Simulation summary

r2SCAN predicts that FePd (space group C2/m) has a theoretical density of 9.80 g/cm3, an E_compound − E_competing phases of 69 meV atom⁻¹, an energy of cohesion of 4.44 eV atom⁻¹ and a density of states at the Fermi energy of 0.69 per eV per atom.
r2SCAN predicts that orthorhombic Ba₃Au₂Sn₃ (space group Cmcm, no. 63) has an average volume per atom of 33.7 Å3/atom.
r2SCAN gives monoclinic NaAgBe₂F₆ (space group C2/c, no. 15) a V_zz(Be) of -0.37 ×10²¹ V/m², a beryllium electric field gradient (EFG) asymmetry parameter of 0.61, a Be quadrupolar coupling constant C_Q (absolute value) of 0.479 MHz and a position of the highest-frequency peak in the beryllium NQR spectrum of 0.254 MHz.
r2SCAN gives YZn5 (space group P6/mmm) a calculated energy gap of 0.00 eV.
HSE06 gives diffusion of interstitial lithium in ZnO (wurtzite, +1 charge state) (remark: this method missed its lab check) an activation energy for migration along [0 0 1] of 0.65 eV.
r2SCAN gives KSr(BH4)3 (space group Pna21) (remark: signs depend on the cell's orientation) a piezoelectric constant e15 of -0.02 C m⁻², a piezoelectric constant e24 of 0.04 C m⁻², a piezoelectric constant e31 of 0.01 C m⁻², a piezoelectric constant e32 of 0.08 C m⁻² and a piezoelectric constant e33 of 0.09 C m⁻².
r2SCAN+U predicts that rhombohedral Ce₂SF₄ (space group R3̄m, no. 166) has an opposite-spin valence band edge below the VBM of 1.23 eV and an energy separation between the spin-up and spin-down conduction band minima of 0.73 eV.
r2SCAN with HSE06 band edges predicts that lanthanum on the calcium site in monoclinic Ba₂CaUO₆ (space group C2/m, no. 12) (in the growth that favours it most) (remark: further charges may be stable) has a defect formation energy at the valence band maximum (q = +1) of -2.70 eV and a defect formation energy at the valence band maximum (q = 0) of 0.36 eV.
r2SCAN+U gives triclinic Li₁₂Mo₅O₁₇ (space group P1̄, no. 2) an average Bader charge of Li of 0.90 e, an average Bader charge of Mo of 2.39 e and an average Bader charge of O of -1.34 e.
r2SCAN+rVV10 with HSE06 band edges gives magnesium on the indium site in monoclinic AgInTeS (space group Cc, no. 9) an acceptor ionization energy (-/0) of 0.04 eV and a transition level ε(-/0) measured down from the CBM of 1.11 eV.
r2SCAN gives FrAl5S8 (space group C2/m) an E_above_hull of 49 meV atom⁻¹, a theoretical density of 3.71 g/cm3 and a heat of formation with spin-orbit effects included of -1.275 eV atom⁻¹.
r2SCAN + spin-orbit coupling predicts that p-type carriers in monoclinic GaSi₃C₃N (space group Pm, no. 6) has a Seebeck coefficient S at T = 600 K and doping concentration 1e+18 cm⁻³ of 616 μV K⁻¹, a Seebeck coefficient S at T = 600 K and doping concentration 1e+19 cm⁻³ of 420 μV K⁻¹, a Seebeck coefficient S at T = 600 K and doping concentration 1e+20 cm⁻³ of 237 μV K⁻¹ and a Seebeck coefficient S at T = 600 K and doping concentration 1e+21 cm⁻³ of 110 μV K⁻¹.
PBEsol gives zirconium on the nickel site in cubic Ni₂SiO₄ (space group Fd3̄m, no. 227) (1 in 16) a total spin magnetic moment of the cell of 28 Bohr magnetons and a largest local magnetic moment (spin contribution) of 1.559 Bohr magnetons.
r2SCAN gives tetragonal Y₄N₃ (space group I4/mmm, no. 139) a formation energy of -1.63 eV atom⁻¹.
vdW-DF3-opt2 predicts that tetragonal ZnZr₄In₅ (space group P4/mmm, no. 123) has a formation energy of -0.22 eV atom⁻¹.
r2SCAN+D4 gives the (100) facet of monoclinic Sb₄O₅I₂ (space group P2₁/c, no. 14) a surface ionization potential (IP) of 6.41 eV.
PET-OMAD-S (machine-learned potential) gives trigonal Ru₃As₂ (space group P3̄m1, no. 164) an average volume per atom of 15.0 Å3/atom.
r2SCAN+rVV10 gives monoclinic TeS₂ (space group C2, no. 5) an electron effective mass along b of 0.46 m0, an electron effective mass at 18° from the c axis of 1.4 m0 and an electron effective mass at 18° from the normal to the bc plane of 1.8 m0.
LAK predicts that cubic SrCaSi (space group F4̄3m, no. 216) has an average volume per atom of 33.9 Å3/atom. When SrCaSi (Pnma) is measured, the volume is 30.63 Å³/atom (diffraction).
r2SCAN+rVV10 gives monoclinic Ag₃ScAl₂O₆ (space group C2/m, no. 12) a CBM effective mass of 0.52 m0.
r2SCAN+rVV10 gives monoclinic Sr₃ScP₃ (space group P2₁/c, no. 14) a Sc 3d electron count per atom (filled states) of 1.8, a P 3p electron count per atom (filled states) of 4.7 and a centroid of the occupied P 3p PDOS (E_VBM = 0) of -0.91 eV.
r2SCAN+rVV10 predicts that La4IrAsSe2 (space group P2/m) has a Fermi-level DOS including spin-orbit effects of 0.68 per eV per atom.
r2SCAN + spin-orbit coupling gives tetragonal TiFe₄Al₃ (space group P4/mmm, no. 123) an anisotropy constant K of 0.96 MJ/m³ and a magnetic anisotropy energy (MAE) of 0.30 meV per magnetic atom.
r2SCAN+rVV10 predicts that hafnium triselenide (001) with a LuRh₂ (110) overlayer has a shortest film–substrate distance of 2.54 Å and an interfacial dipole of -0.70 eV.
PBEsol gives orthorhombic Fe₅Ga (space group Cmmm, no. 65) a net magnetization of 1.78 μB per atom.
r2SCAN+rVV10 predicts that C5H8Te3 (space group C2/c) (at 4 GPa) has a harmonic mean of the directional hole effective masses of 0.529 m0.
PBEsol gives orthorhombic Cd₂GeO₄ (space group Pbam, no. 55) a Debye temperature derived from elastic moduli of 398.9 K and a harmonic mean of the directional hole effective masses of 2.068 m0.
r2SCAN gives CaLaRhPd (space group Amm2) (remark: metallic, and in good metals electrons carry most of the heat) a Pugh ratio (K/G) of 2.77, a speed of sound (longitudinal) of 3.80 km s⁻¹, a transverse sound velocity of 1.88 km s⁻¹, a Debye-averaged speed of sound of 2.11 km s⁻¹, a Debye temperature (Θ_D) of 219 K and a minimum lattice thermal conductivity of 0.51 W/m-K.
r2SCAN predicts that hexagonal SrPdSb (space group P6̄m2, no. 187) has a net magnetization of 0.00 μB per atom.
r2SCAN gives MgHfZn2 (space group P4/mmm) a 450 nm reflectance of 51 %, a 550 nm reflectance of 48 %, a 633 nm reflectance of 50 % and a 650 nm reflectance of 50 %.
PBEsol gives Sc3Cu3SiGe2 (space group P-62m) a min. optical phonon freq. at Γ (imag. as negative) of 118.5 cm^-1.
HSEsol gives C15 ZrCr₂ an average volume per atom of 14.3 Å3/atom. Experiment gives it a volume of 15.65 Å³/atom (diffraction).